DFT results

When MnTiGeO6 (#102) is calculated with r²SCAN+U, the C_v(50 K) is 9.0 J/(mol K), the C_v(100 K) is 44.1 J/(mol K), the C_v(200 K) is 115.2 J/(mol K), the C_v(298 K) is 157.5 J/(mol K), the C_v(600 K) is 203.4 J/(mol K) and the C_v(1000 K) is 216.0 J/(mol K).
When Mg5Pt10Si16 (F-43m) is calculated with r2SCAN, the C_v(50 K) is 161 J/(mol K), the C_v(100 K) is 375 J/(mol K), the C_v(200 K) is 601 J/(mol K), the C_v(298 K) is 682 J/(mol K), the C_v(600 K) is 747 J/(mol K) and the C_v(1000 K) is 763 J/(mol K).
When Ba4FeTi2O10 (#64) is calculated with r²SCAN+U, the C_v(50 K) is 76 J/(mol K), the C_v(100 K) is 165 J/(mol K), the C_v(200 K) is 282 J/(mol K), the C_v(298 K) is 342 J/(mol K), the C_v(600 K) is 400 J/(mol K) and the C_v(1000 K) is 415 J/(mol K).
When Cu3AsS4 (#121) is calculated with r2SCAN, the C_v(50 K) is 53.6 J/(mol K), the C_v(100 K) is 110.4 J/(mol K), the C_v(200 K) is 164.8 J/(mol K), the C_v(298 K) is 182.4 J/(mol K), the C_v(600 K) is 195.2 J/(mol K) and the C_v(1000 K) is 197.6 J/(mol K). In the lab, Cu3AsS4 (Pmn21) shows a heat capacity of 190 J/(mol K) (298.15 K, quasi-adiabatic calorimetry).